DFT results

According to DFT (PBEsol), rock-salt BaS (Fm-3m, cubic) (at 3 GPa) (remark: without LO-TO splitting) has a highest zone-center phonon of 166 cm⁻¹. Measurements on BaS (Fm-3m) at ambient pressure find a highest zone-centre phonon of 150 cm⁻¹ (infrared reflection TO mode).

According to DFT (PBEsol), zinc-blende InP (F-43m, cubic) (+1% uniaxial strain parallel to [111]) (remark: without LO-TO splitting) has a highest zone-center phonon of 295 cm⁻¹. Experimentally, unstrained InP (zinc blende (B3), F-43m) has a highest zone-centre phonon of 306.9 cm⁻¹ (confocal micro-Raman).

At the PET-MAD-S 1.6 (machine-learned potential) level, niccolite (NiAs) (remark: without LO-TO splitting) shows a highest zone-center phonon of 295 cm⁻¹.

At the PET-OMat-S (machine-learned potential) level, 2H-ZnS (-0.5% uniaxial strain parallel to [0001]) (remark: without LO-TO splitting) shows a highest zone-center phonon of 326 cm⁻¹. When unstrained ZnS (F-43m) is measured, the highest zone-centre phonon is 278 cm⁻¹ (at 16 K, by Raman scattering).

At the DFT (r2SCAN) level, RbSc2NTe2 (P4/mmm, tetragonal) (remark: without LO-TO splitting) shows a highest zone-center phonon of 381 cm⁻¹.

At the DFT (PBEsol) level, WC-type MoP ((10-10) in-plane biaxial strain of +1.5%) (remark: without LO-TO splitting) shows a highest zone-center phonon of 398 cm⁻¹. As measured, unstrained MoP (P-6m2) has a highest zone-centre phonon of 409 cm⁻¹ (single crystal, Raman at room temperature).

At the r2SCAN+rVV10 level, NaAlGeSe4 (I222, orthorhombic) (remark: without LO-TO splitting) shows a highest zone-center phonon of 399 cm⁻¹.

According to DFT (r2SCAN), NbReO6 (R3) (remark: without LO-TO splitting) has a highest zone-center phonon of 1033 cm⁻¹.